Simulation summary

| formula | space group | method | remark | isotropic modulus of rigidity [GPa] | tensile modulus (isotropic) [GPa] | isotropic transverse contraction ratio | second-order elastic constant C11 [GPa] | second-order elastic constant C12 [GPa] | second-order elastic constant C13 [GPa] | expt. |
|---|---|---|---|---|---|---|---|---|---|---|
| D88 Ti5Si3 | - | optB88-vdW | - | 89.5 | 221 | 0.235 | 274 | 112 | 55.3 | shear modulus = 96 GPa (single crystal, Hill average of elastic constants measured by resonance), Young's modulus = 235 GPa (polycrystal, nanoindentation at 50 mN), Poisson's ratio = 0.22 (hexagonal D88 (Mn5Si3 type), single crystal, derived from measured single-crystal elastic constants), C11 = 285 GPa (hexagonal Ti5Si3, 298 K), C12 = 106 GPa (single crystal, rectangular parallelepiped resonance), C13 = 53 GPa |
| Cr2AlC MAX phase | - | SCAN | - | 134 | 319 | 0.188 | 355 | 70.2 | 84.9 | shear modulus = 121 GPa (ceramic), Young's modulus = 288 GPa (211 MAX phase), Poisson's ratio = 0.2 |
| α-Mn3O4 | - | r2SCAN+D3 | D3 may have made this false | 47.6 | 129 | 0.354 | 272 | 93.2 | 111 | - |
| filled skutterudite CeFe4P12 | Im-3 | revPBE+D3 | - | 149 | 351 | 0.181 | 402 | 74.7 | 74.7 | - |